Simulation summary

aluminate sodalite Ca₄Al₆O₁₂S, pH: 7
functional: a Pourbaix diagram (r2SCAN, with tabulated energies of ions and oxides)
driving force to decompose in water at pH 7 and 1.23 V: 0.57 eV per atom
share of its atoms other than O and H that dissolve or leave as gas at pH 7 and 1.23 V: 46 %

Ga36PN35 (P3m1), pH: 7
functional: a Pourbaix diagram (r2SCAN, with tabulated energies of ions and oxides)
driving force to decompose in water at pH 7 and 1.23 V: 2.56 eV per atom
share of its atoms other than O and H that dissolve or leave as gas at pH 7 and 1.23 V: 50 %
volume of the solids with oxygen that it turns into at pH 7 and 1.23 V, over its own: 1.1